First-principles data

- perovskite MgGeO₃ (Pnma): r2SCAN0+SOC volume 8.9 Å³ per atom [experimental value: MgGeO3 (C2/c): volume = 10.88 Å³/atom (293 K, diffraction)]
- U₂SbO₂ (I4/mmm): r2SCAN volume 19.5 Å³ per atom
- MgZn₁₁Al (C2/m): r2SCAN energy of formation 0.01 eV per atom
- La₄Pd₁₂P (I4mm): r2SCAN mean Bader charge (La) 1.54 e, mean Bader charge (Pd) -0.49 e, mean Bader charge (P) -0.27 e